Simulation summary

r2SCAN predicts that Ta4Mo5 [#164] has a crystal density of 13.45 g/cm3, a ΔE vs. competing phases of -92 meV per atom, an E_coh per atom of 6.86 eV/atom and a DOS at the Fermi level of 0.50 per eV per atom.
PET-OMAD-S (machine-learned potential) predicts that β-lead(II) fluoride has a bulk modulus B of 68 GPa. As measured, it has a bulk modulus of 64 GPa (neutron diffraction under pressure).